According to r²SCAN with HSE06 band edges, aluminum-site magnesium in ZnAl2S4 (zinc thioaluminate) (space group Fd-3m) (remark: further charges may be stable) has a zero phonon line (electron capture at charge 0) of 3.00 eV.

According to r²SCAN+rVV10, Ba4As2P (space group I-42d) has a field gradient Vzz (Ba) of -6.85 ×10²¹ V/m², a field gradient's asymmetry (Ba) of 0.17, a quadrupole coupling size (Ba) of 39.1 MHz, a highest NQR line (Ba) of 19.7 MHz, a field gradient Vzz (As) of -1.98 ×10²¹ V/m² and a field gradient's asymmetry (As) of 0.18.

At the DFT (r2SCAN) level, D022 VNi3 (space group I4/mmm) shows a rms displacement along one axis at 0 K (V) of 0.039 Å and a rms displacement along one axis at 0 K (Ni) of 0.039 Å.

According to DFT (LDA), Co2Pt2PdNi (space group P4mm) (under biaxial strain of +0.75% in the (001) plane) has a density of states within about 0.2 eV of the Fermi level of 1.205 states/eV per atom, a spin polarisation near the Fermi level of -54.54 % and a largest spin moment on one atom of 1.863 μB.

At the DFT (r2SCAN) level, La2CF (space group R-3m) shows a plasma frequency of 4.20 eV, a rms Fermi velocity of 5.98 ×10⁵ m/s, a resistivity times mean free path of 17.3 ×10⁻¹⁶ Ω m², a lowest plasma frequency of 3.80 eV, a highest plasma frequency of 4.39 eV and a resistivity times mean free path along best axis of 16.2 ×10⁻¹⁶ Ω m².

At the r²SCAN with spin–orbit coupling level, MoMnSi (space group P-62m) shows a spin magnetisation of 0.28 T.

According to DFT (r2SCAN), Li3Ag2Cl6 (space group C2/m) has a site moments (Ag) of 0.22 μB.

At the PET-MAD-S 1.6 (machine-learned potential) level, Li4Ag (space group I4/m) shows a formation energy of -0.11 eV per atom.

According to r²SCAN+rVV10, Pm-3m RbAu(110) grown on Pnma LaRhO3(001) has a work of separation of 1.25 J/m², a shortest distance across of 2.71 Å and an interface dipole of -1.69 eV.

According to r²SCAN with spin–orbit coupling, valence-band holes in CaBi2PdO6 (space group R3) (remark: The undoped crystal's own electrons and holes change the coefficient by 10 μV/K or more up to 10¹⁸ per cm³ at 900 K, and the second set's often at heavier doping and lower temperature too. Those values hang on the gap, and on giving electrons and holes the same relaxation time. r2SCAN usually makes a gap too narrow. HSE06 gives these bands a gap of 2.23 eV) has a highest power factor over relaxation time (with a coefficient of at least 100 microvolt per K, 300 K) of 6.9 ×10¹⁰ W/(m K² s).

According to DFT (r2SCAN), NaCrSe2 (space group R-3m) has a vibrational free energy (50 K) of 30 meV/atom, a vibrational free energy (100 K) of 27 meV/atom, a vibrational free energy (200 K) of 9 meV/atom, a vibrational free energy (298 K) of -20 meV/atom, a vibrational free energy (600 K) of -152 meV/atom and a vibrational free energy (1000 K) of -387 meV/atom.

At the DFT (r2SCAN) level, rutile germanium dioxide (space group P4_2/mnm) shows a formation energy of -1.86 eV per atom. Experiment gives it a formation enthalpy of -580.1 kJ/mol, or -2.004 eV/atom (298.15 K).

At the DFT (r2SCAN) level, TiAl3-type TaPd3 shows a colour CIELAB (L*) of 78, a colour CIELAB (a*) of 2, a colour CIELAB (b*) of -2 and a colour CIELAB (C*) of 3.

According to r²SCAN+U, Ni2(OH)3Cl (space group R-3m) has a nearest neighbours (O–H) of 0.96 Å, a nearest neighbours (Ni–O) of 2.04 Å and a nearest neighbours (H–Cl) of 2.32 Å.

At the r²SCAN+U level, Rb3La3NpO8 (space group R-3m) shows a nearest neighbours (Np–O) of 2.27 Å, a nearest neighbours (La–O) of 2.43 Å and a nearest neighbours (Rb–O) of 3.00 Å.

According to DFT (r2SCAN), Ta at infinite dilution in D023-ZrGa3 (remark: it replaces Zr) has a heat of solution at saturation of 0.42 eV and a change of volume of -6.2 Å³ per solute atom.

According to DFT (r2SCAN), Mg2Ir5InSi2 (space group P4/mbm) has a states at the Fermi level per eV per atom of its element (Ir 5d) of 0.33, a states at the Fermi level per eV per atom of its element (In 5s) of 0.029, a states at the Fermi level per eV per atom of its element (In 5p) of 0.26 and a states at the Fermi level per eV per atom of its element (Si 3p) of 0.14.

According to r²SCAN+rVV10, P6_3/mmc Co(10-10) grown on Pnma Sb2Se3(101) (remark: this method failed a lab check: work of separation) has a work of separation of 2.00 J/m².

According to DFT (PBEsol), Ce2HfO6 (space group P-3m1) has a formation energy of -3.47 eV per atom.

According to DFT (r2SCAN), Ti6FeSb2 (space group P-62m) has a net magnetic moment of 0.08 μB per atom.

At the PBE0 level, Ga3AlPAs3 (space group P3m1) (under biaxial strain of -1% in the (0001) plane) shows a calculated smallest direct gap of 2.500 eV.

At the r²SCAN+U level, Ni2MoO6 (space group P1) (remark: the magnetic order is undecided) shows a largest atomic moment of 1.68 μB, a magnetisation of 0.04 T and a lead of parallel spins over the best other order of -28 meV per magnetic atom.

According to r²SCAN+rVV10, cubic perovskite CsCdBr3 (space group Pm-3m) has a mean electron effective mass of 0.20 electron masses.

According to r²SCAN+U, Fe7O4(PO4)4 (space group P-1) has an energy above hull of 16 meV/atom and a density of 3.93 g/cm³.